Simulation summary

When cubic Hf₃N₄ (uniaxial strain ∥ [110]: +1.5%) is calculated with HSE, the volume is 11 Å³ per atom. Experiment gives unstrained Hf3N4 (I-43d) a volume of 10.75 Å³/atom (diffraction).
We ran r²SCAN on hexagonal AlLaMg (P6₃/mmc) and found that its volume is 26 Å³ per atom.
When stannite-type CoCu₂S₄Sn is calculated with r²SCAN, the volume is 19 Å³ per atom. When CoCu2S4Sn (I-42m) is measured, the volume is 19.63 Å³/atom (diffraction).
When orthorhombic AsBa₄Mg₄O₂P₃ (Amm2) is calculated with SevenNet-0+D3(BJ) (machine-learned potential), the volume is 23 Å³ per atom.
We ran r²SCAN on orthorhombic RuTiZr (Imma) and found that its volume is 17 Å³ per atom.
We ran r²SCAN+rVV10 on orthorhombic Ga₂K₃Sb₂ (Immm) and found that its volume is 34 Å³ per atom.
We ran r²SCAN+rVV10 on C14H14N4O6 (P-1) and found that its volume is 9 Å³ per atom. Experimentally, it has a volume of 8.87 Å³/atom (100 K, diffraction).
We ran r²SCAN+rVV10 on monoclinic AgPd₂Te₆ (C2/m) and found that its volume is 28 Å³ per atom.
When rhombohedral In₅PSb₄ (R3m) is calculated with PET-OMat-S (machine-learned potential), the volume is 34 Å³ per atom.
We ran LDA on tetragonal HgMnNi₆ (P4/mmm) and found that its volume is 11 Å³ per atom.
When C4H8N2O3 (P21) is calculated with MACE-MPA-0+D3(BJ) (machine-learned potential), the volume is 8 Å³ per atom. In the lab, it shows a volume of 8.03 Å³/atom (90 K, diffraction).
We ran r²SCAN on tetragonal CrCuIn₂Rh₄ (P4/mmm) and found that its volume is 15 Å³ per atom.
We ran GGA-PBEsol on hexagonal As₂GaTi₆ (P6̄2m) and found that its volume is 16 Å³ per atom.
When monoclinic Pb₂SSe₂Sn₂Te (Cm) is calculated with MACE-MPA-0 (machine-learned potential), the volume is 30 Å³ per atom.
When La4AuN2 (Cmcm) is calculated with r²SCAN, the volume is 24 Å³ per atom.
We ran GGA-PBEsol on hexagonal HgO (P6₃mc) and found that its volume is 17 Å³ per atom. In experiments on HgO (Imm2), the volume is 16.13 Å³/atom (diffraction).
We ran PET-OMat-S (machine-learned potential) on tetragonal Co₂HfSi₂ (I4/mmm) and found that its volume is 13 Å³ per atom.
We ran r²SCAN on orthorhombic GaPSc₂ (Cmcm) (-0.5% biaxial strain parallel to (001)) and found that its volume is 19 Å³ per atom.
When orthorhombic CrNi₆Rh (Fmmm) is calculated with r²SCAN, the volume is 11 Å³ per atom.
We ran r²SCAN+U on triclinic La₂Np₂O₉ (P1̄) and found that its volume is 15 Å³ per atom.
When BaYNiO4 (P4/mmm) is calculated with r²SCAN+U, the volume is 15 Å³ per atom.
We ran vdW-DF-cx on tetragonal AlIr₂SiSr₂ (P4mm) (-4.5% biaxial strain parallel to (001)) (remark: doubtful: it relaxed to a cell whose proportions differ from the given one's by over 8%) and found that its volume is 22 Å³ per atom.
We ran r²SCAN on Pd3Se2 (C2/c) and found that its volume is 18 Å³ per atom.
We ran GGA-PBEsol on tetragonal AsInO₄ (I4₁/amd) and found that its volume is 12 Å³ per atom.
When tetragonal AgCuHgSnTe₄ (I4̄) is calculated with r²SCAN+rVV10, the volume is 31 Å³ per atom.
When tetragonal AsB₂Ta₅ (I4/mcm) is calculated with r²SCAN, the volume is 14 Å³ per atom.
When orthorhombic Al₄As₄PSb (Imm2) (at p = 2 GPa) is calculated with PET-OMAD-S (machine-learned potential), the volume is 23 Å³ per atom.
We ran r²SCAN on TiV2Sn (P42/mmc) and found that its volume is 17 Å³ per atom.
When tetragonal MnSn₂ (I4/mcm) is calculated with HSE06+D3, the volume is 21 Å³ per atom. When MnSn2 (I4/mcm) is measured, the volume is 19.94 Å³/atom (157 K, diffraction).
When orthorhombic AuGe₂Sr (Cmcm) (-1% biaxial strain parallel to (001)) is calculated with r²SCAN, the volume is 23 Å³ per atom.
When hexagonal CoN (P6̄m2) is calculated with GGA-PBEsol, the volume is 8 Å³ per atom.
When monoclinic Ag₂O₆PV (C2/m) (at p = 4 GPa) is calculated with MACE-MPA-0 (machine-learned potential), the volume is 12 Å³ per atom. Measurements on Ag2O6PV (C2/m) at ambient pressure find a volume of 12.33 Å³/atom (diffraction).